Simulation summary

formula	space group	system	method	remark	result	expt.
triclinic BiInMg3	P-1	-	r²SCAN+rVV10	-	energy above hull 118 meV/atom; cohesive energy 2.23 eV/atom; states at Fermi level 0.37 per eV per atom; unenhanced Sommerfeld coefficient 4.30 mJ/(mol K²); density 5.48 g/cm³; formation energy with spin-orbit coupling -0.091 eV/atom	-
tetragonal SnHf2	I4/mmm	-	GGA-PBEsol	-	lowest optical phonon at the zone centre (negative if imaginary) 146.4 cm⁻¹; mean linear thermal expansion coefficient at 300 K 8.439 10⁻⁶/K; thermal expansion coefficient across the c axis at 300 K 6.178 10⁻⁶/K; thermal expansion coefficient along the c axis at 300 K 12.96 10⁻⁶/K; mean Grüneisen parameter at 300 K 1.608; heat capacity at constant pressure at 300 K 74.64 J/(mol K)	-
rhombohedral Al3Ga6Zn2	R-3m	-	r²SCAN	-	energy above hull 103 meV/atom; cohesive energy 2.69 eV/atom; states at Fermi level 0.32 per eV per atom; unenhanced Sommerfeld coefficient 8.4 mJ/(mol K²); density 5.70 g/cm³	-
tetragonal Ga7RhBa2	P-4m2	-	r²SCAN	-	energy above hull 69 meV/atom; cohesive energy 3.45 eV/atom; states at Fermi level 0.32 per eV per atom; unenhanced Sommerfeld coefficient 7.5 mJ/(mol K²); density 6.60 g/cm³	-
non-crystalline Ge0.33As0.3Sb0.06Te0.31	-	-	r²SCAN+rVV10	a learned potential made the glass	vibrational entropy at 300 K 5.09 k_B per atom; zero-point energy 24.1 meV/atom	-
tetragonal AlIn2GaN4	I-4	-	r²SCAN	-	lowest optical phonon at the zone centre (negative if imaginary) 147.3 cm⁻¹; mean linear thermal expansion coefficient at 300 K 3.531 10⁻⁶/K; mean Grüneisen parameter at 300 K 0.793; heat capacity at constant pressure at 300 K 143.52 J/(mol K); entropy at 298.15 K 138.56 J/(mol K)	-
cubic PaCsO3	Pm-3m	-	r²SCAN, harmonic, at constant volume	-	harmonic heat capacity at 298 K by r2SCAN 110.0 J/(mol K)	-
amorphous Co79Hf16Ta5	-	-	r²SCAN	a learned potential made the glass	vibrational entropy at 300 K 3.99 k_B per atom; zero-point energy 32.1 meV/atom	-
Hf2CoN	Cmcm	-	PBEsol+DMFT	-	electronic heat capacity coefficient γ 7.940 mJ/(mol K²)	-
tetragonal Ni2Mg4La	P4_2/mnm	-	r²SCAN+DMFT at 600 K with a fixed double counting	-	magnetic ions' share of the states at the poorer edge of the gap by DMFT, taken as 0 if there is no gap or a wide band sets it 0.00 %; electronic heat capacity coefficient by DMFT 8.61 mJ/(mol K²)	-
cubic NbIrBa2O6	Fm-3m	-	r²SCAN	-	vibrational entropy (50 K) 15 J/(mol K); vibrational entropy (100 K) 59 J/(mol K); vibrational entropy (200 K) 149 J/(mol K); vibrational entropy (298 K) 222 J/(mol K); vibrational entropy (600 K) 375 J/(mol K); vibrational entropy (1000 K) 497 J/(mol K)	-
Sc6PdCu5	Cmmm	-	r²SCAN	-	energy above hull 0.0 meV/atom; cohesive energy 4.36 eV/atom; states at Fermi level 0.63 per eV per atom; unenhanced Sommerfeld coefficient 17.8 mJ/(mol K²); density 5.61 g/cm³	-
tetragonal Au3Ni	P4/mmm	-	PBEsol+DMFT	-	electronic heat capacity coefficient γ 7.480 mJ/(mol K²)	-
trigonal nickel diselenide (NiSe2)	P-3m1	-	PBEsol+DMFT	-	electronic heat capacity coefficient γ 3.438 mJ/(mol K²)	NiSe2 (Pa-3): Sommerfeld coefficient 8.49 mJ/(mol K²) (by heat capacity)
BaAg2Zn3	C2/m	-	r²SCAN	-	energy above hull 83 meV/atom; cohesive energy 2.19 eV/atom; states at Fermi level 0.39 per eV per atom; unenhanced Sommerfeld coefficient 5.52 mJ/(mol K²); density 6.84 g/cm³	-
tetragonal Ca3BN3	P4/mmm	temperature: 300	PET-MAD, anharmonic (SCPH), at 300 K, on a structure that the potential relaxed and DFT didn't	-	volume at 300 K by SCPH in a learned potential 14.80 Å³ per atom; vibrational entropy at 300 K by SCPH in a learned potential 134.4 J/(mol K)	volume 14.78 Å³/atom (diffraction)